Cs3DyY2S6 (C2/m); DFT-HSE06 (remark: 4f levels left out); theoretical E<sub>g</sub> 3.04 eV
CsLiAgF6 (P-31c); DFT (LDA); theoretical E<sub>g</sub> 0.00 eV
C<sub>8</sub>H<sub>13</sub>NO<sub>3</sub>S (P2<sub>1</sub>, monoclinic); r2SCAN+rVV10; theoretical E<sub>g</sub> 4.11 eV
InAlBP3 (Imm2); DFT-r2SCAN; theoretical E<sub>g</sub> 0.80 eV
monoclinic LiVO<sub>3</sub> (C2/c, monoclinic); an optimally tuned hybrid; theoretical E<sub>g</sub> 5.41 eV [experimental value: band gap = 3.1 eV (powder, 295 K, diffuse reflectance)]
SrLa<sub>2</sub>PbO<sub>6</sub> (R-3, rhombohedral); PBEsol0; theoretical E<sub>g</sub> 4.57 eV
ordered Mg<sub>0.75</sub>Zn<sub>0.25</sub>O (R-3m, rhombohedral); DD-r2SCANH; theoretical E<sub>g</sub> 6.74 eV
VNIBr<sub>3</sub> (P-1, triclinic); r2SCANh; theoretical E<sub>g</sub> 1.79 eV